Q: What does PET-MAD-S 1.6 (machine-learned potential) give for beta-BaCu2S2 (-2% [100] uniaxial strain)?
A: The frequency of the lowest Γ-point optical mode (negative values denote imaginary frequencies) is 74.47 1/cm.

Task: estimate the r²SCAN result for ilmenite-type LiAsO3 (R-3).
Answer: mean atomic volume 9.5 A^3/atom
In the lab, it shows a volume of 9.48 Å³/atom (diffraction).

Q: What does PW91 give for AlGaN3Sc (P3m1, #156) (in the ScInAlN3 lattice)?
A: The hole effective mass mh* harmonically averaged over directions is 0.667 m0.

Q: What does r²SCAN give for Hf16Li4Pd17Sn17 (I-4, #82)?
A: The mean atomic volume is 20.1 A^3/atom.